Computed values

Q: What does r2SCAN meta-GGA give for In3NPAs in P3m1, No. 156 (at 2 GPa)?
A: The lattice constant a is 3.967 Å, the lattice constant c is 9.870 Å, the density is 5.731 g/cm³, the mean distance to the nearest neighbour is 2.360 Å, the shortest distance from As to its first shell of neighbours is 2.545 Å and the longest distance from As to its first shell of neighbours is 2.593 Å.

Q: What does r2SCAN meta-GGA give for palladium incorporated on the platinum sublattice in CaPtGa6 in P4/mmm, No. 123 (1 out of 4)?
A: The lattice constant a is 4.288 Å, the lattice constant c is 8.181 Å, the mean distance from the doped site to its 8 nearest neighbours is 2.562 Å and the change in volume per atom is -0.070 %.

Q: What does DFT (PBEsol) give for Si5Ge3 in P1, No. 1?
A: The lattice constant a is 5.810 Å, the lattice constant b is 5.810 Å, the lattice constant c is 5.811 Å, the density is 3.933 g/cm³ and the mean distance to the nearest neighbour is 2.371 Å.

Q: What does r²SCANh give for B2 TlCl?
A: The lattice constant a is 3.839 Å.
In experiments on it, a = 3.834 Å (CsCl type, 298 K).

Q: What does HSE06 hybrid DFT give for HgAlSCl in P3m1, No. 156?
A: The lattice constant a is 3.633 Å, the lattice constant c is 10.46 Å, the density is 4.100 g/cm³, the mean distance to the nearest neighbour is 2.521 Å and the shortest distance between two atoms is 2.072 Å.

Q: What does r²SCAN+D3(BJ) give for ZrS2 in R-3m, No. 166?
A: The lattice constant a is 3.674 Å, the lattice constant c is 17.88 Å, the density is 3.702 g/cm³ and the mean distance to the nearest neighbour is 2.563 Å.
Experiment gives ZrS2 (P-3m1) a density of 3.82 g/cm³ (pycnometry).

Q: What does r2SCAN meta-GGA give for silver incorporated on the titanium sublattice in TiMoMn4 in F-43m, No. 216 (1 out of 4)?
A: The lattice constant a is 6.646 Å, the mean distance from the doped site to its 16 nearest neighbours is 2.771 Å and the change in volume per atom is -0.035 %.

Q: What does r2SCAN meta-GGA give for SrAl2Te4 in I422, No. 97?
A: The lattice constant a is 8.401 Å, the lattice constant c is 6.717 Å, the density is 4.568 g/cm³, the mean distance to the nearest neighbour is 2.763 Å and the mean distance from Al to its 4 nearest neighbours is 2.633 Å.

Q: What does r2SCAN meta-GGA give for GaAlN2 in Cm, No. 8?
A: The lattice constant a is 11.55 Å, the lattice constant b is 3.147 Å, the lattice constant c is 5.445 Å, the density is 4.746 g/cm³, the mean distance to the nearest neighbour is 1.902 Å and the β of the conventional cell is 118.1 °.

Task: estimate the r2SCAN meta-GGA result for Sr2CdO3 in P-3m1, No. 164.
Answer: lattice constant a 3.574 Å, lattice constant c 8.516 Å, density 5.917 g/cm³ and mean distance to the nearest neighbour 2.485 Å

Task: estimate the r2SCAN meta-GGA result for cobalt incorporated on the lithium sublattice (site 2 of 5) in Li4WO5 in P-1, No. 2 (1 out of 16).
Answer: lattice constant a 5.090 Å, lattice constant b 5.045 Å, lattice constant c 7.708 Å, mean distance from the doped site to its 6 nearest neighbours 2.132 Å and change in volume per atom -0.138 %

Q: What does r2SCAN meta-GGA give for Ti4C3N in Pm-3m, No. 221?
A: The lattice constant a is 4.301 Å, the density is 5.040 g/cm³ and the mean distance to the nearest neighbour is 2.151 Å.

Q: What does HSEsol give for Dy4GaSbS9 in Aea2?
A: The lattice constant a is 13.340 Å, the lattice constant b is 13.644 Å and the lattice constant c is 13.919 Å.
When it is measured, a = 13.476, b = 13.81, c = 14.011 Å (293 K, diffraction, on the paper's own axes).

Q: What does r2SCAN meta-GGA give for GaB3N3P in P3m1, No. 156?
A: The lattice constant a is 2.892 Å and the lattice constant c is 9.629 Å.

Q: What does BLYP give for MAX-phase V2GeC?
A: The lattice constant a is 3.069 Å and the lattice constant c is 12.239 Å.
In experiments on it, a = 3, c = 12.25 Å (MAX phase).

Q: What does rVV10 give for Na2Zn3(SeO3)4 in C2/c?
A: The lattice constant a is 12.153 Å, the lattice constant b is 6.711 Å, the lattice constant c is 14.902 Å and the cell angle β is 90.66 degrees.

Q: What does DFT (PBEsol) give for Zr2ZnAl in P4/mmm, No. 123?
A: The lattice constant a is 3.015 Å, the lattice constant c is 8.039 Å, the density is 6.245 g/cm³ and the mean distance to the nearest neighbour is 2.918 Å.

Task: estimate the r2SCAN meta-GGA result for Zr5BN4 in I4/m.
Answer: lattice constant a 7.358 Å and lattice constant c 4.631 Å

Task: estimate the rev-vdW-DF2 result for WMoSSe2Te in P3m1, No. 156.
Answer: lattice constant a 3.324 Å, lattice constant c 26.32 Å, density 7.878 g/cm³ and mean distance to the nearest neighbour 2.563 Å

Task: estimate the r2SCAN meta-GGA result for Sn4Si3 in R3m, No. 160 (+2% equibiaxial strain in (0001)).
Answer: lattice constant a 4.386 Å, lattice constant c 73.60 Å, density 4.544 g/cm³, mean distance to the nearest neighbour 2.610 Å, shortest distance from Sn to its first shell of neighbours 2.603 Å and longest distance from Sn to its first shell of neighbours 2.836 Å

Q: What does DFT (PBEsol) give for Ga2AlAs3 in I-4m2, No. 119 (with -1.2% equibiaxial strain applied parallel to (001))?
A: The lattice constant a is 3.963 Å and the lattice constant c is 17.30 Å.

Task: estimate the PBE0 result for EuMnO3 in Pnma.
Answer: lattice constant a 5.907 Å, lattice constant b 7.394 Å and lattice constant c 5.363 Å
Measurements on it find a = 5.866, b = 7.448, c = 5.34 Å (diffraction, on the paper's own axes).

Q: What does r2SCAN meta-GGA give for BaFe2C2 in I4/mmm, No. 139 (-3% equibiaxial strain in (001))?
A: The lattice constant a is 3.398 Å, the lattice constant c is 11.49 Å, the density is 6.837 g/cm³, the mean distance to the nearest neighbour is 2.140 Å, the shortest distance from Fe to its first shell of neighbours is 1.885 Å and the longest distance from Fe to its first shell of neighbours is 1.885 Å.

Task: estimate the DFT (PBEsol) result for KLaO2 in R-3m, No. 166 (at 5 GPa).
Answer: lattice constant a 3.641 Å, lattice constant c 17.83 Å, density 5.110 g/cm³, mean distance to the nearest neighbour 2.500 Å, shortest distance from O to its first shell of neighbours 2.413 Å and longest distance from O to its first shell of neighbours 2.413 Å
In the lab, KLaO2 (α-NaFeO2 type, R-3m) at ambient pressure shows a = 3.7, c = 18.71 Å (X-ray powder diffraction) and a density of 4.68 g/cm³ (powder, directly measured, not X-ray density).

Q: What does DFT (PBEsol) give for palladium incorporated on the hafnium sublattice in c-Hf3N4 (x_Pd = 8.33%)?
A: The lattice constant a is 6.663 Å, the mean distance from the doped site to its 8 nearest neighbours is 2.374 Å and the change in volume per atom is 0.522 %.

Task: estimate the DFT-LDA result for CsYTe3O8 in R-3, No. 148.
Answer: lattice constant a 7.190 Å and lattice constant c 28.416 Å
Measurements on it find a = 7.377, c = 28.933 Å (298 K, diffraction).

Task: estimate the revPBE+D3 result for PdTe2 in P-3m1, No. 164.
Answer: lattice constant a 4.023 Å and lattice constant c 4.969 Å
Experimentally, it has a = 4.03, c = 5.12 Å.

Task: estimate the r²SCAN+D3(BJ) result for SO3 in P-421c, No. 114 (at 4 GPa).
Answer: lattice constant a 8.880 Å, lattice constant c 4.610 Å, density 2.926 g/cm³, mean distance to the nearest neighbour 1.451 Å, shortest distance from O to its first shell of neighbours 1.394 Å and longest distance from O to its first shell of neighbours 1.629 Å
In the lab, SO3 (phase not stated) at ambient pressure shows a density of 2.29 g/cm³ (298 K).

Task: estimate the r2SCAN meta-GGA result for zirconium incorporated on the niobium sublattice in NbAu2 in I4/mmm, No. 139 (1 out of 9).
Answer: lattice constant a 2.951 Å, lattice constant c 12.15 Å, mean distance from the doped site to its 12 nearest neighbours 2.931 Å and change in volume per atom 0.945 %

Task: estimate the PBE+U result for K2LiNiF6 in Fm-3m, No. 225.
Answer: lattice constant a 8.058 Å

Task: estimate the r2SCAN meta-GGA result for aluminum incorporated on the titanium sublattice in Cr3Si-type Ti3Pt (1 out of 24).
Answer: lattice constant a 5.019 Å, mean distance from the doped site to its 14 nearest neighbours 2.911 Å and change in volume per atom -0.245 %

Q: What does r2SCAN meta-GGA give for ε-W2C (-2% equibiaxial strain in (11-20))?
A: The lattice constant a is 5.182 Å, the lattice constant c is 4.653 Å, the density is 17.16 g/cm³, the mean distance to the nearest neighbour is 2.084 Å, the shortest distance from C to its first shell of neighbours is 2.076 Å and the longest distance from C to its first shell of neighbours is 2.126 Å.
In experiments on unstrained W2C (hexagonal (L'3), P63/mmc), the density is 17.34 g/cm³ (X-ray density). In experiments on unstrained W2C (ε-Fe2N type, P-31m), a = 5.185, c = 4.723 Å (powder, sintered at 1920 K, composition about WC0.43-0.45, neutron diffraction).